{"compound": "CsCuHgSe2", "space_group": "Cmme", "method": "r2SCAN+rVV10", "energy above the hull (EAH) [meV atom⁻¹]": 54, "E_coh [eV per atom]": 2.83, "density [g/cm³]": 6.32, "spin-orbit-corrected formation energy per atom [eV per atom]": -0.626}
{"compound": "rubidium potassium iridium fluoride (Rb2KIrF6)", "space_group": "Fm-3m", "method": "DFT (r2SCAN)", "energy above the hull (EAH) [meV atom⁻¹]": 8, "E_coh [eV per atom]": 3.99, "density [g/cm³]": 4.78, "spin-orbit-corrected formation energy per atom [eV per atom]": -2.527}
{"compound": "C18H16O2", "space_group": "P2_1/c", "method": "r2SCAN+rVV10", "energy above the hull (EAH) [meV atom⁻¹]": 176, "E_coh [eV per atom]": 5.16, "density [g/cm³]": 1.41}
{"compound": "thallium magnesium chloride (Tl6MgCl8)", "space_group": "Fm-3m", "method": "r2SCAN+rVV10", "energy above the hull (EAH) [meV atom⁻¹]": 58, "E_coh [eV per atom]": 3.13, "density [g/cm³]": 5.16, "spin-orbit-corrected formation energy per atom [eV per atom]": -1.297}
{"compound": "RbTbGeBr6", "space_group": "P312", "method": "r2SCAN+rVV10", "remark": "4f levels left out", "energy above the hull (EAH) [meV atom⁻¹]": 32, "density [g/cm³]": 4.04}
{"compound": "radium plutonium oxide (RaPuO4)", "space_group": "Pbcm", "method": "r2SCAN+U", "energy above the hull (EAH) [meV atom⁻¹]": 0.0, "density [g/cm³]": 8.92}
{"compound": "Fr2NaCmBr6", "space_group": "Fm-3m", "method": "r2SCAN+rVV10", "energy above the hull (EAH) [meV atom⁻¹]": 0.0, "density [g/cm³]": 5.42, "net magnetic moment [μB per formula unit]": 7, "spin-orbit-corrected formation energy per atom [eV per atom]": -2.026}
{"compound": "C16H18S2", "space_group": "P-1", "method": "r2SCAN+rVV10", "energy above the hull (EAH) [meV atom⁻¹]": 117, "E_coh [eV per atom]": 4.81, "density [g/cm³]": 1.37}
{"compound": "scandium indium selenide (ScInSe3)", "space_group": "Cmc2_1", "method": "r2SCAN+rVV10", "energy above the hull (EAH) [meV atom⁻¹]": 62, "E_coh [eV per atom]": 4.26, "density [g/cm³]": 5.16}
{"compound": "thallium strontium scandium bromide (TlSrScBr6)", "space_group": "P-31c", "method": "r2SCAN+rVV10", "energy above the hull (EAH) [meV atom⁻¹]": 50, "E_coh [eV per atom]": 3.78, "density [g/cm³]": 4.25, "spin-orbit-corrected formation energy per atom [eV per atom]": -1.828}
{"compound": "AgTi4(PO4)6", "space_group": "P-1", "method": "DFT (r2SCAN)", "energy above the hull (EAH) [meV atom⁻¹]": 12, "E_coh [eV per atom]": 5.76, "density [g/cm³]": 3.21}
{"compound": "C17H16N2", "space_group": "P-1", "method": "r2SCAN+rVV10", "energy above the hull (EAH) [meV atom⁻¹]": 181, "E_coh [eV per atom]": 5.08, "density [g/cm³]": 1.30}
{"compound": "CrBr2F2", "space_group": "Cmmm", "method": "r2SCAN+U+rVV10", "energy above the hull (EAH) [meV atom⁻¹]": 119, "density [g/cm³]": 4.25}
{"compound": "NaH4F5", "space_group": "I4_1/a", "method": "DFT (r2SCAN)", "energy above the hull (EAH) [meV atom⁻¹]": 0.0, "E_coh [eV per atom]": 3.45, "density [g/cm³]": 1.99}
{"compound": "hafnium titanate", "space_group": "I4_1md", "method": "DFT (r2SCAN)", "energy above the hull (EAH) [meV atom⁻¹]": 50, "E_coh [eV per atom]": 7.25, "density [g/cm³]": 7.00, "spin-orbit-corrected formation energy per atom [eV per atom]": -3.512, "expt.": "HfTiO4 (Pbcn): density = 7.21 g/cm³; HfTiO4 (orthorhombic alpha-PbO2 type, disordered, Pbcn): formation enthalpy = -2034 kJ/mol (powder, 298 K, oxide-melt solution calorimetry with tabulated oxide enthalpies)"}
{"compound": "C2H12GaN2O11P3", "space_group": "Cc", "method": "r2SCAN+rVV10", "energy above the hull (EAH) [meV atom⁻¹]": 28, "E_coh [eV per atom]": 4.50, "density [g/cm³]": 2.39}
{"compound": "CdTeAt", "space_group": "C2/m", "method": "r2SCAN+rVV10", "energy above the hull (EAH) [meV atom⁻¹]": 30, "density [g/cm³]": 6.49, "spin-orbit-corrected formation energy per atom [eV per atom]": -0.350}
{"compound": "h-ytterbium manganite", "method": "r2SCAN+U", "energy above the hull (EAH) [meV atom⁻¹]": 0.0, "density [g/cm³]": 7.61, "spin-orbit-corrected formation energy per atom [eV per atom]": -2.869}
{"compound": "Ac2PaNpN6", "space_group": "P21/c", "method": "DFT (r2SCAN)", "energy above the hull (EAH) [meV atom⁻¹]": 24, "E_coh [eV per atom]": 6.20, "density [g/cm³]": 10.48, "spin-orbit-corrected formation energy per atom [eV per atom]": -1.593}
{"compound": "Zn2NCl", "space_group": "Pna2_1", "method": "DFT (r2SCAN)", "energy above the hull (EAH) [meV atom⁻¹]": 0.0, "E_coh [eV per atom]": 2.90, "density [g/cm³]": 4.44}
{"compound": "barium yttrium oxide (Ba3Y2O6)", "space_group": "I4/mmm", "method": "DFT (r2SCAN)", "energy above the hull (EAH) [meV atom⁻¹]": 48, "E_coh [eV per atom]": 6.09, "density [g/cm³]": 5.54}
{"compound": "TlYMo2O8", "space_group": "P-3m1", "method": "DFT (r2SCAN)", "energy above the hull (EAH) [meV atom⁻¹]": 20, "E_coh [eV per atom]": 5.77, "density [g/cm³]": 4.36, "spin-orbit-corrected formation energy per atom [eV per atom]": -2.404}
{"compound": "BiCuTe2", "space_group": "P2/m", "method": "r2SCAN+rVV10", "energy above the hull (EAH) [meV atom⁻¹]": 77, "E_coh [eV per atom]": 3.04, "density [g/cm³]": 7.45, "spin-orbit-corrected formation energy per atom [eV per atom]": -0.067, "expt.": "BiCuTe2 (phase not stated): formation enthalpy = -61.3 kJ/mol (298 K, EMF)"}
{"compound": "Mo2O11P2", "space_group": "Pnma", "method": "DFT (r2SCAN)", "energy above the hull (EAH) [meV atom⁻¹]": 0.0, "E_coh [eV per atom]": 5.47, "density [g/cm³]": 3.56}